Laboratory data

## Zr2Si (I4/mcm, Z = 4, diffraction)
Experimental results
volume of the unit cell: 231.5 Å³

## TaInO4 (P2/c, Z = 2, diffraction)
Experimental results
volume of the unit cell: 143.8 Å³

## OsSe2 (pyrite, Pa-3, 12 atoms per cell)
Experimental results
volume of the unit cell: 208.8 Å³

## TaCo3 (R-3m, hexagonal axes, Z = 9, diffraction)
Experimental results
volume of the unit cell: 439.6 Å³

## LiCa3OsO6 (R-3c, hexagonal axes, 66 atoms per cell, 290 K, diffraction)
Experimental results
volume of the unit cell: 802.9 Å³

## TiPbO3 (P4mm, Z = 1, 300 K, synchrotron powder XRD)
Experimental results
volume of the unit cell: 63.15 Å³

## Cs2AgBiCl6 (Fm-3m, 40 atoms per cell, single crystal, 293 K, single-crystal X-ray diffraction)
Experimental results
volume of the unit cell: 1242 Å³

## CdTeMoO6 (P-421m, 18 atoms per cell, 293 K, diffraction)
Experimental results
volume of the unit cell: 253.3 Å³

## Mo (bcc, Im-3m, 2 atoms per cell, polycrystal, 298 K, sintered bar and arc-cast ingot, polished section)
Experimental results
volume of the unit cell: 31.17 Å³

## ZnSiAs2 (chalcopyrite, I-42d, Z = 4)
Experimental results
volume of the unit cell: 342.5 Å³

## KLiSO4 (H1_4, P63, 14 atoms per cell)
Experimental results
volume of the unit cell: 197.2 Å³

## YFe2B2 (CeAl2Ga2 type, I4/mmm, Z = 2)
Experimental results
volume of the unit cell: 120.1 Å³

## NbCu3Se4 (P-43m, 8 atoms per cell, powder)
Experimental results
volume of the unit cell: 180.7 Å³

## MnO (Fm-3m, 8 atoms per cell)
Experimental results
volume of the unit cell: 88.12 Å³

## PrN (NaCl type, Fm-3m, 8 atoms per cell, 298 K)
Experimental results
volume of the unit cell: 137.4 Å³

## CaYb2O4 (Pnma, Z = 4, diffraction)
Experimental results
volume of the unit cell: 374.5 Å³

## PrNiO3 (rhombohedral R-3c, R-3c, Z = 6, 873 K, hexagonal axes)
Experimental results
volume of the unit cell: 339.2 Å³

## H3NCl (Pa-3, 40 atoms per cell, 291 K, diffraction)
Experimental results
volume of the unit cell: 488 Å³

## RbCeS2 (R-3m, hexagonal axes, 12 atoms per cell, powder diffraction)
Experimental results
volume of the unit cell: 357.2 Å³

## BiSeClO3 (P212121, Z = 4, single crystal, 295 K, single-crystal X-ray diffraction)
Experimental results
volume of the unit cell: 438.5 Å³

## SrMoO4 (I41/a, Z = 4, powder XRD)
Experimental results
volume of the unit cell: 351.5 Å³

## Ba2ZnOsO6 (Fm-3m, Z = 4, powder, 295 K, X-ray diffraction)
Experimental results
volume of the unit cell: 530.9 Å³

## CsNpCuS3 (Cmcm, 24 atoms per cell, single crystal, 100 K, single-crystal X-ray diffraction)
Experimental results
volume of the unit cell: 613.3 Å³

## Ag3Sb (Pmm2, Z = 1, diffraction)
Experimental results
volume of the unit cell: 75.72 Å³

## NaSmP2S6 (P21/c, 40 atoms per cell, diffraction)
Experimental results
volume of the unit cell: 871.9 Å³

## DyHg (Pm-3m, Z = 1, diffraction)
Experimental results
volume of the unit cell: 49.67 Å³

## Rb2LiYCl6 (elpasolite (cubic K2NaAlF6 type), Fm-3m, 40 atoms per cell, powder X-ray diffraction)
Experimental results
volume of the unit cell: 1107 Å³

## Ti2O3 (D5_1, R-3c, hexagonal axes, Z = 6)
Experimental results
volume of the unit cell: 312.4 Å³

## LiYF4 (I41/a, 24 atoms per cell, single crystal)
Experimental results
volume of the unit cell: 287.1 Å³

## Mn5Ge3 (hexagonal, P63/mcm, Z = 2)
Experimental results
volume of the unit cell: 225.8 Å³

## CoH7C6N2ClO3 (P21/c, 80 atoms per cell, 293 K, diffraction)
Experimental results
volume of the unit cell: 867.1 Å³

## LaOI (P4/nmm, 6 atoms per cell)
Experimental results
volume of the unit cell: 156.7 Å³